Simulation summary

Formula  Symmetry  Case  Method  Remark  Result  observed
TiSiC2  P3m1  +0.75% uniaxial strain along [11-20]  DFT (PBEsol)  -  bulk modulus 176 GPa  -
strontium ruthenium silicide (SrRuSi)  P4/nmm  -  r2SCAN meta-GGA  -  bulk modulus 34 GPa  -
Ba2CeAs2H2  R-3m  -  r²SCAN+rVV10  -  net moment 0.00 μB/atom  -
rubidium aluminum bromide (RbAlBr4)  Pnma  -  r2SCAN meta-GGA  -  volume 36.5 Å³/atom  -
hcp La  P63/mmc  -  r²SCAN+rVV10  -  computed band gap 0.00 eV  La (fcc, Fm-3m): band gap 0 eV (a metal, no gap)
TiHfCN  P4/mmm  -  r2SCAN meta-GGA  -  elastic constant C13 112.1 GPa; elastic constant C33 541.9 GPa; elastic constant C44 184.5 GPa; Drude plasma energy (mean over directions) 6.006 eV; Drude plasma energy (in the basal plane) 5.973 eV; Drude plasma energy (along c) 6.072 eV  -
PbSn3O4  Pmm2  sheet, 2 layers  PBE+D3(BJ)  -  cleavage energy 0.58 J/m2  -
sodium hexabromoplatinate  P-3  -  r²SCAN+rVV10  -  energy of formation -0.98 eV/atom  Na2PtBr6 (phase not stated): formation enthalpy -221.8 kcal/mol, or -1.069 eV/atom (298 K)
sodium iron arsenide  P4/nmm  (100) surface plane, 7.9 Å thick layer  r2SCAN meta-GGA  doubtful: it includes the strain energy of another functional's geometry  surface energy 1.16 J/m2  -
indium gallium phosphide (In2Ga5P7)  R3m  -  DFT-LDA  -  computed smallest direct gap 0.544 eV  -
Ru2AlGe  Fm-3m  -  r2SCAN meta-GGA  -  density 9.44 g/cm³; cohesive energy 5.52 eV/atom; states at Fermi level 0.462 per eV per atom  -
lithium niobium sulfide (LiNb4S8)  R3m  -  r2SCAN meta-GGA  -  density 4.15 g/cm³; energy above competing phases -3 meV/atom; cohesive energy 5.24 eV/atom; states at Fermi level 0.46 per eV per atom  -
Ga4Sb3Bi  Cm  Cm atomic arrangement with 46% mixed pairs  PW91  doubtful: it includes the strain energy of another functional's geometry  energy of formation -0.09 eV/atom  -
barium magnesium carbonate  R-3m  -  r2SCAN meta-GGA  -  density 3.86 g/cm³; energy above competing phases 2 meV/atom; cohesive energy 5.93 eV/atom  BaMg(CO3)2 (norsethite, R32): density 3.838 g/cm³ (298 K, X-ray)
RbTaS3  Cmc21  -  HSE06 hybrid DFT  -  computed band gap 0.90 eV  -
Fe2Ru(CN)6  P-31m  -  r2SCAN meta-GGA  -  energy of formation 0.20 eV/atom  -
Ge3Si5  Amm2  -  r2SCAN meta-GGA  -  lattice constant a 3.904 Å; lattice constant b 7.803 Å; lattice constant c 11.02 Å; density 3.544 g/cm³; mean distance to the nearest neighbour 2.377 Å; shortest distance from Ge to its first shell of neighbours 2.388 Å  -
BaRu2O7  C2  -  a study of an altermagnet's splitting in HSE06 (with r²SCAN+rVV10's k-mesh correction)  -  mean altermagnetic splitting in HSE06 0.071 eV  -
iron orthotantalate  C2/m  -  r²SCAN+U  -  density 6.51 g/cm³; energy above competing phases 9 meV/atom  -
iron gallium fluoride (FeGaF6)  R-3  -  r2SCAN meta-GGA  -  energy of formation -2.75 eV/atom  -
potassium barium orthophosphate  Pnma  -  r2SCAN meta-GGA  -  volume 15.6 Å³/atom  volume 15.55 Å³/atom (diffraction)
lithium cobalt(II) phosphate  Cmcm  -  r²SCANh  -  energy of formation -2.28 eV/atom  -
4H-elemental silver  -  -  r2SCAN meta-GGA  -  bulk modulus 103 GPa  Ag (fcc, Fm-3m): bulk modulus 101 GPa (298 K)
radium cobalt oxide (Ra3CoO5)  I4/mcm  -  r²SCAN+U  -  net moment 0.00 μB/atom  -